First-principles data

r²SCAN gives Ag3PO4 (C2/c) a C_V at 50 K of 57.6 J/(mol K), a C_V at 100 K of 93.6 J/(mol K), a C_V at 200 K of 131.2 J/(mol K), a C_V at 298 K of 152.8 J/(mol K), a C_V at 600 K of 181.6 J/(mol K) and a C_V at 1000 K of 192.8 J/(mol K). Experiment gives Ag3PO4 (P-43n) a heat capacity of 37.5 cal/(mol K) (293 to 325 K).

r²SCAN predicts that AlIr₂Sc (P4/mmm) has a convex hull distance ΔE_hull of 28 meV/atom, a cohesion energy of 6.53 eV atom⁻¹, a DOS at the Fermi level of 0.20 per eV per atom, a Sommerfeld constant without mass enhancement of 1.88 mJ/(mol K²), a D_calc of 12.67 g/cm³ and an E_form (SOC) of -1.043 eV atom⁻¹.

r²SCAN gives Cu₆GeIn (P6̄m2) a convex hull distance ΔE_hull of 42 meV/atom, a cohesion energy of 3.68 eV atom⁻¹, a DOS at the Fermi level of 0.29 per eV per atom, a Sommerfeld constant without mass enhancement of 5.52 mJ/(mol K²) and a D_calc of 8.98 g/cm³.

PBEsol predicts that CaO (P6₃/mmc) has a softest optical mode frequency at q = 0 (negative if unstable) of 182.7 cm⁻¹, a directionally averaged linear coefficient of thermal expansion (CTE) at 300 K of 13.08 ppm/°C, a basal-plane linear expansion coefficient α_⊥ at 300 K of 13.36 ppm/°C, a CTE ∥ c at 300 K of 12.51 ppm/°C, a Grüneisen constant γ at 300 K of 1.672 and a molar heat capacity at constant pressure and 300 K of 43.02 J/(mol K). In experiments on CaO (Fm-3m), the linear thermal expansion coefficient is 13.5 10⁻⁶/K (273 to 973 K), the Grüneisen parameter is 1.19 and the heat capacity is 42 J/(mol K) (298.15 K, evaluated compilation). In experiments on CaO (NaCl type, Fm-3m), the linear thermal expansion coefficient is 13.6 10⁻⁶/K (mean coefficient on heating, labelled alpha-1000). In experiments on CaO (rock salt, Fm-3m), the linear thermal expansion coefficient is 13.8 10⁻⁶/K.